- orthorhombic perovskite SnSrO₃ [No. 62]: r2SCAN vibrational contribution to the entropy at 50 K 7.0 J/(mol K), vibrational contribution to the entropy at 100 K 29.0 J/(mol K), vibrational contribution to the entropy at 200 K 75.0 J/(mol K), vibrational contribution to the entropy at 298 K 112.0 J/(mol K), vibrational contribution to the entropy at 600 K 189.0 J/(mol K), vibrational contribution to the entropy at 1000 K 250.5 J/(mol K)
- Al₅Cu₆Ca [No. 70]: r2SCAN formation energy relative to the convex hull 0.0 meV/atom, atomisation energy per atom 3.96 eV per atom, N(E_F) 0.22 per eV per atom, bare Sommerfeld coefficient 6.1 mJ/(mol K²), ρ_calc 5.34 g cm⁻³
- CeMgNi4 [F-43m]: r2SCAN vibrational contribution to the entropy at 50 K 16.2 J/(mol K), vibrational contribution to the entropy at 100 K 60.0 J/(mol K), vibrational contribution to the entropy at 200 K 138.6 J/(mol K), vibrational contribution to the entropy at 298 K 192.6 J/(mol K), vibrational contribution to the entropy at 600 K 293.4 J/(mol K), vibrational contribution to the entropy at 1000 K 369.0 J/(mol K)
- AuIn2: r2SCAN volumetric change from elements to compound 1.14 %, formation energy -90.3 kJ/mol, energy with respect to the most stable combination of other phases -57 kJ/mol
- BiGa [No. 2]: r2SCAN+rVV10 formation energy relative to the convex hull 165 meV/atom, atomisation energy per atom 2.62 eV per atom, N(E_F) 0.35 per eV per atom, bare Sommerfeld coefficient 1.66 mJ/(mol K²), ρ_calc 8.40 g cm⁻³, formation energy per atom including spin-orbit coupling 0.184 eV per atom
- NaAg2IrBr8 [P-1]: r2SCAN+rVV10 formation energy relative to the convex hull 13 meV/atom, atomisation energy per atom 2.81 eV per atom, N(E_F) 0.23 per eV per atom, bare Sommerfeld coefficient 6.6 mJ/(mol K²), ρ_calc 5.55 g cm⁻³, formation energy per atom including spin-orbit coupling -0.571 eV per atom
- CdMg₂As₂ [No. 142]: harmonic phonons in HSE06 (as a correction to r2SCAN's) vibrational zero-point energy (ZPE) with the HSE06 hybrid functional 31.0 meV/atom, HSE06 vibrational entropy S_vib at 298 K 175.5 J/(mol K), HSE06 harmonic constant-volume heat capacity C_V at 298 K 117.0 J/(mol K)
- Pd₆MnNb [No. 123]: r2SCAN formation energy relative to the convex hull 0.0 meV/atom, atomisation energy per atom 4.73 eV per atom, N(E_F) 0.27 per eV per atom, bare Sommerfeld coefficient 5.04 mJ/(mol K²), ρ_calc 10.83 g cm⁻³
- Pd3Ni13 [P-6m2], at 10 GPa: PBEsol+DMFT electronic heat capacity coefficient 328.5 mJ/(mol K²)
- NbHfSi [No. 46]: PBEsol+DMFT electronic heat capacity coefficient 4.659 mJ/(mol K²)
- Sc3Mg2Rh [Cmmm]: r2SCAN formation energy relative to the convex hull 11 meV/atom, atomisation energy per atom 3.87 eV per atom, N(E_F) 0.61 per eV per atom, bare Sommerfeld coefficient 8.58 mJ/(mol K²), ρ_calc 3.82 g cm⁻³
- Bi₂InCdRb [No. 119]: r2SCAN+rVV10 formation energy relative to the convex hull 0.0 meV/atom, atomisation energy per atom 2.27 eV per atom, N(E_F) 0.21 per eV per atom, bare Sommerfeld coefficient 2.50 mJ/(mol K²), ρ_calc 7.08 g cm⁻³, formation energy per atom including spin-orbit coupling -0.291 eV per atom
- NiSc₂As₂ [No. 186]: r2SCAN formation energy relative to the convex hull 10 meV/atom, atomisation energy per atom 4.97 eV per atom, N(E_F) 0.11 per eV per atom, bare Sommerfeld coefficient 1.30 mJ/(mol K²), ρ_calc 5.66 g cm⁻³
- Au₅Sn:Pd (8 Pd_Au per 20 Au sites): r2SCAN volumetric change from elements to compound -6.25 %, formation energy -0.232 eV/atom, energy with respect to the most stable combination of other phases 0.057 eV/atom
- Ni₄LaP₂ [No. 136]: r2SCAN formation energy relative to the convex hull 95 meV/atom, atomisation energy per atom 4.92 eV per atom, N(E_F) 0.87 per eV per atom, bare Sommerfeld coefficient 14.28 mJ/(mol K²), ρ_calc 7.55 g cm⁻³
- InMo₃O₉ [No. 183], ε = +3.6% along [0001], all other strain components zero: PBEsol+DMFT electronic heat capacity coefficient 36.13 mJ/(mol K²)
- RuCaC [No. 129]: PBEsol+DMFT electronic heat capacity coefficient 3.138 mJ/(mol K²)
- xenotime TbPO₄: r2SCAN heat capacity C_v at 50 K 13.8 J/(mol K), heat capacity C_v at 100 K 40.8 J/(mol K), heat capacity C_v at 200 K 77.4 J/(mol K), heat capacity C_v at 298 K 99.0 J/(mol K), heat capacity C_v at 600 K 130.2 J/(mol K), heat capacity C_v at 1000 K 141.6 J/(mol K) [measured: heat capacity 105.3 J/(mol K) (298.15 K, fit to adiabatic calorimetry)]
- Ru₄MnV₃ [No. 47]: r2SCAN formation energy relative to the convex hull 26 meV/atom, atomisation energy per atom 5.62 eV per atom, N(E_F) 0.68 per eV per atom, bare Sommerfeld coefficient 12.72 mJ/(mol K²), ρ_calc 9.46 g cm⁻³
- CdSr₂C₃N₆ [No. 12]: PET-OMAD-S (machine-learned potential) coefficient of linear expansion at 300 K averaged over the three principal axes 9.633 ppm/K, macroscopic Grüneisen parameter at 300 K 0.947, C_p at 300 K 213.6 J/(mol K), standard entropy at 298.15 K 264.6 J/(mol K)
- Ga₄V₈CN₃ [No. 164]: r2SCAN formation energy relative to the convex hull 8 meV/atom, atomisation energy per atom 5.21 eV per atom, N(E_F) 0.68 per eV per atom, bare Sommerfeld coefficient 25.6 mJ/(mol K²), ρ_calc 6.61 g cm⁻³
- Zr3FeGe2 [Pnma]: r2SCAN formation energy relative to the convex hull 104 meV/atom, atomisation energy per atom 5.56 eV per atom, N(E_F) 0.45 per eV per atom, bare Sommerfeld coefficient 6.42 mJ/(mol K²), ρ_calc 7.07 g cm⁻³
- Hf₂La₂O₇ [No. 12]: r2SCAN lowest zone-center optical phonon frequency (negative if imaginary) 77.04 cm⁻¹, coefficient of linear expansion at 300 K averaged over the three principal axes 0.737 ppm/K, macroscopic Grüneisen parameter at 300 K 0.119, C_p at 300 K 221.3 J/(mol K), standard entropy at 298.15 K 265.0 J/(mol K) [measured: Hf2La2O7 (Fd-3m): linear thermal expansion coefficient 8.76 10⁻⁶/K, heat capacity 229.4 J/(mol K) (298.15 K, adiabatic calorimetry), standard entropy 246.9 J/(mol K) (298.15 K, adiabatic calorimetry)]
- GaV₂, (110) thin film, ca. 11 Å thick: PBEsol+DMFT electronic heat capacity coefficient 20.625 mJ/(mol K²)
- Sn₃NiBa [No. 107], +2% (001) biaxial strain, out-of-plane dimension fixed: PBEsol+DMFT electronic heat capacity coefficient 5.050 mJ/(mol K²)
- (001) Al₆Ga₂Co surface [No. 71], 6.2 Å slab: PBEsol+DMFT electronic heat capacity coefficient 9.270 mJ/(mol K²)
- InIrRuTi [No. 216]: PET-OMAD-S (machine-learned potential) lowest zone-center optical phonon frequency (negative if imaginary) 179.6 cm⁻¹, coefficient of linear expansion at 300 K averaged over the three principal axes 7.734 ppm/K, macroscopic Grüneisen parameter at 300 K 1.949, C_p at 300 K 94.76 J/(mol K), standard entropy at 298.15 K 124.88 J/(mol K)
- LaGeF [No. 63]: r2SCAN formation energy relative to the convex hull 0.0 meV/atom, atomisation energy per atom 5.40 eV per atom, N(E_F) 0.20 per eV per atom, bare Sommerfeld coefficient 1.38 mJ/(mol K²), ρ_calc 6.43 g cm⁻³
- CaAg5In7 [Imm2]: r2SCAN formation energy relative to the convex hull 20 meV/atom, atomisation energy per atom 2.73 eV per atom, N(E_F) 0.29 per eV per atom, bare Sommerfeld coefficient 9.0 mJ/(mol K²), ρ_calc 8.08 g cm⁻³
- Mo₂BGe [No. 194]: PBEsol+DMFT electronic heat capacity coefficient 4.776 mJ/(mol K²)
- SrSe [No. 194]: LDA lowest zone-center optical phonon frequency (negative if imaginary) 83.84 cm⁻¹, coefficient of linear expansion at 300 K averaged over the three principal axes 13.07 ppm/K, linear thermal expansivity normal to the c-axis at 300 K 12.97 ppm/K, α_c at 300 K 13.28 ppm/K, macroscopic Grüneisen parameter at 300 K 1.384, C_p at 300 K 49.26 J/(mol K)
- BaRh2B2 [I4/mmm]: r2SCAN volume V at T = 300 K 17.67 Å^3/atom, mass density at 300 K 6.86 g cm⁻³, static bulk modulus B_0 91 GPa, K(T = 0 K) 89 GPa, K(T = 300 K) 87 GPa, heat capacity C_p at 300 K 105.0 J/(mol K) [measured: volume 17.24 Å³/atom (diffraction)]